Computed values

Task: estimate the r2SCAN result for Sc2FeAl4Si2 (I4/mmm) (remark: metallic, and in good metals electrons carry most of the heat).
Answer: B/G 1.59, speed of longitudinal sound waves 7.42 km/s, transverse speed of sound 4.33 km/s, average sound velocity 4.81 km/s, Debye temp. 561 K and lower limit of lattice thermal conductivity 1.4 W m⁻¹ K⁻¹

Q: What does r2SCAN give for the Na_{Ta} defect (site 1 of 2) in SrTa4O11 (P6322) (substitution level 1/8)?
A: The substitution energy E_sub is 14.34 eV.

Q: What does r²SCAN with HSE06 band edges give for the Va_{Zn} defect in Zn4P6ON12 (I-43m) (Δμ from equilibrium with the host's decomposition products)?
A: The formation energy with the Fermi level at midgap is 3.03 eV.

Task: estimate the PET-MAD-S 1.6 (machine-learned potential) result for Nb (Fd-3m).
Answer: V/N 18.6 Å^3/atom
In experiments on Nb (Im-3m), the volume is 18.56 Å³/atom (diffraction).